First-principles data

When CuMo on top of a-ZrO₂ is calculated with r²SCAN (remark: a learned potential made the glass; this method failed a lab check: effective work function on HfO₂), the effective gate work function φm,eff is 4.00 eV.
When CaLaIrZn in Amm2 is calculated with r²SCAN, the electronic DOS in a window of about ±0.2 eV centered on the Fermi energy is 0.637 states/eV per atom, the average vF is 3.673 10⁵ m/s, the direction-averaged Drude plasma frequency is 3.371 eV and the directionally averaged resistivity–mean free path product is 20.36 10⁻¹⁶ Ω m².
When Li₂FeV(PO₄)₂(OH)₂ in P1̄ is calculated with r2SCAN+U, the energy above hull (E_hull) is 1 meV per atom and the density is 3.26 g/cc.
We ran r²SCAN on CuIrF₆ (101̄) in P1̄ (outermost layer half a layer of F, subsurface 2 F, CuIr, 2 F, 2 F, 2 F, CuIr, 2 F, 2 F, 2 F, CuIr, 2 F and 2 F) and found that its outward relaxation of surface F atoms relative to the slab center is 0.09 Å.
When YCu₅S₄ in Immm is calculated with r²SCAN, the a-axis hole mass mh,a is 0.26 m_0, the mh* along b is 0.73 m_0 and the effective hole mass along the crystallographic c axis is 2.7 m_0.
When CaGe₄O₉ in P321 is calculated with r2SCAN, without spin-orbit coupling, over all directions, the effective mass of electrons is 0.40 m_0.
We ran PBEsol on TaNb₃N₅ (100) in Cm and found that its specific surface energy is 1.88 J/m2.
When La₅Au₂Zn in I4/mcm is calculated with r²SCAN, the Au–Au nearest-neighbor distance is 3.16 Å, the NN La–Au separation is 3.16 Å and the NN La–Zn separation is 3.25 Å.
We ran r2SCAN+rVV10 on BaTmAgSe3 in Cmcm (remark: 4f levels left out) and found that its energy above hull (E_hull) is 0.0 meV per atom and its density is 6.90 g/cc.
When Ni₇As₂Te in I4/mmm is calculated with r²SCAN, the electronic DOS at the Fermi energy is 0.65 per eV per atom.
We ran r²SCAN on Ni₂RhB in Cmcm and found that its reflectance at 450 nm is 56 %, its reflectance at 550 nm is 63 %, its reflectance at 633 nm is 67 % and its reflectance at 650 nm is 67 %.
When TlBiGeS₃ in P2₁/m is calculated with r2SCAN+rVV10, the electric field gradient Vzz at Tl is -12.2 ×10²¹ V/m², the asymmetry parameter of the electric field gradient at Tl is 0.84, the electric field gradient Vzz at Bi is -5.42 ×10²¹ V/m², the asymmetry parameter of the electric field gradient at Bi is 0.99, the abs(CQ) for Bi is 55.3 MHz and the highest NQR transition frequency for Bi is 8.44 MHz.
We ran r²SCAN on Sc₃PdAl₃Si₂ (101̄0) in P6̄2m (5.7-Å-thick slab) and found that its specific surface energy is 1.49 J/m2.
We ran HSE06+SOC on holes in Sc4OsCl4 in C2/c and found that its peak thermoelectric power factor per relaxation time at 300 K is 8.9 ×10¹⁰ W/(m K² s), its peak thermoelectric power factor per relaxation time at 600 K is 14 ×10¹⁰ W/(m K² s) and its peak thermoelectric power factor per relaxation time at 900 K is 19 ×10¹⁰ W/(m K² s).
When YAgHfS₄ in Imma is calculated with PET-OMAD-S+D3(BJ) (machine-learned potential), the G_VRH is 23.55 GPa, the Hill Young's modulus EH is 64.12 GPa, the ν (Hill average) is 0.362, the polycrystalline longitudinal sound velocity is 4.452 km/s, the transverse elastic wave velocity in the polycrystal is 2.072 km/s and the Debye characteristic temperature from elastic data is 248.8 K.
When Cu₂Ga₂Te₃Se in C2 is calculated with r2SCAN+rVV10 and r2SCAN, the max. thickness-shear k² is 0.2 %, the maximum e31,f is 0.12 C/m2 and the maximum piezoelectric energy-harvesting figure of merit (FOM) is 0.1 GPa.
We ran r²SCAN on Cs₃Ca₂PuO₆ in C2/m and found that its me* along a is 6.5 m_0 and its electron effective mass along b is 6.7 m_0.
When SrLaCeN₃ in P3m1 (temperature: 300) is calculated with Boltzmann equation in PET-OMat, on a structure that the potential relaxed and DFT didn't, the relative weight of the Wigner coherence term in κ_lat at 300 K (BTE with an ML interatomic potential) is 8.63 %, the four-phonon scattering fraction for heat-carrying phonons at 300 K (BTE, MLIP) is 9.8 %, the MFP below which phonons contribute 50% of κ_lat at 300 K (ML potential, BTE) is 9.7 nm, the κL along a at 300 K (MLIP, BTE) is 4.62 W/(m·K), the lattice thermal conductivity κb at 300 K from BTE calculations with an ML potential is 4.62 W/(m·K) and the lattice thermal conductivity along the c axis at 300 K (BTE, MLIP) is 2.78 W/(m·K).
When PbS2 in I4/mcm is calculated with r²SCAN, the density is 6.309 g/cc, the mean nearest-neighbour distance is 2.413 Å, the cell parameter a is 6.151 Å, the c-axis length is 7.549 Å and the mean distance between the S site and its first-shell neighbors is 2.070 Å.
We ran r2SCAN+rVV10 with HSE06 band edges on F-43m GaAs(111)B on R-3m RbYS2(0001) and found that its valence band discontinuity ΔEv (positive if higher in GaAs) is 2.09 eV and its conduction band discontinuity ΔEc (positive if higher in GaAs) is 0.177 eV.
When Sc3Ti3Ru2Al4 in I4/mmm is calculated with HSE06, the lowest ω_opt(Γ) (< 0 if imaginary) is 125.7 1/cm.
We ran r²SCAN on pseudo-hollandite RbCr₅Se₈ and found that its band gap pressure coefficient is -38.1 meV/GPa, its theoretical ∂Eg/∂(ln V) is 1.92 eV, its theoretical rate of change of the minimum vertical gap with the natural logarithm of volume is 0.83 eV, its logarithmic derivative of the magnetic moment with respect to volume is 0.40 and its bulk modulus −V(∂P/∂V) is 50.4 GPa.
We ran r2SCAN+rVV10 on NH4ZnBr3 in P1 and found that its electron DOS effective mass is 0.39 m_0, its Nc at 300 K is 6.1e+18 per cm³, its gap to the next-higher conduction band is 0.81 eV, its effective mass of a hole (m*h) is 5.0 m_0, its hole DOS effective mass is 4.7 m_0 and its effective density of states for holes at T = 300 K is 2.6e+20 per cm³.
We ran r2SCAN+rVV10 with HSE06 band edges on europium replacing tungsten in WMoSe₄ in Cmm2 and found that its ZPL position for electron capture by a center of charge -1 is 0.78 eV, its reorganisation energy λ for electron capture by a centre of charge -1 is 0.03 eV, its emission maximum assuming radiative electron capture by a center of charge -1 is 0.74 eV and its emission FWHM at 300 K for electron capture in charge state -1 is 0.10 eV.
When orthorhombic strontium monouranate is calculated with r²SCAN (remark: without LO-TO splitting), the highest optical phonon frequency at Γ is 759 1/cm.
As measured, TiPd (Pmma) has a = 4.55 Å (powder, X-ray diffraction, on the paper's own axes). We ran vdW-DF2 on B19 TiPd and found that its cell parameter a is 4.705 Å, its cell parameter along the b axis is 2.868 Å and its c-axis length is 4.997 Å.
When the (100) surface of CuCN2 in Cmcm (4.5 Å film) is calculated with PBEsol, the workfunction is 5.64 eV.
We ran Boltzmann equation in the hybrid HSE06 on stannite-type CuZn₂GaS₄ and found that its κC/(κP + κC) at 300 K (phonon BTE, HSE06) is 1.66 %, its lattice thermal conductivity anisotropy ratio κ_max/κ_min at 300 K (BTE, HSE06) is 1.05, its smallest eigenvalue of κ_lat (HSE06, phonon BTE, T = 300 K) is 14.59 W/(m·K), its average phonon broadening relative to mode frequency at 300 K from the BTE with the HSE06 hybrid functional is 2.58 % and its average lattice thermal conductivity at 300 K (HSE06) is 14.84 W/(m·K).
Experiment gives TiS (P63/mmc) a formation enthalpy of -65 kcal/mol (298 K). When NiAs-type titanium monosulphide is calculated with r²SCAN, the enthalpy of formation is -1.59 eV atom⁻¹.
When Ca₂SnO₄ (101) with a NbB (010) overlayer is calculated with r2SCAN+rVV10 with HSE06 band edges (remark: this method failed a lab check: a barrier's change between two metals on one substrate), the Ec − EF at the interface is 0.187 eV and the EF − Ev at the interface is 4.29 eV.
When CaVF₅ in P2₁/c is calculated with r2SCAN+U, the ⟨q_Bader⟩(Ca) is 1.72 e, the ⟨q_Bader⟩(V) is 2.13 e and the ⟨q_Bader⟩(F) is -0.77 e.
When Ag₂HfF₆ in P2₁/c is calculated with r²SCAN, the energy above hull (E_hull) is 74 meV per atom, the cohesive energy is 4.67 eV atom⁻¹, the density is 5.56 g/cc and the formation energy E_f calculated with spin–orbit coupling (SOC) is -2.735 eV atom⁻¹.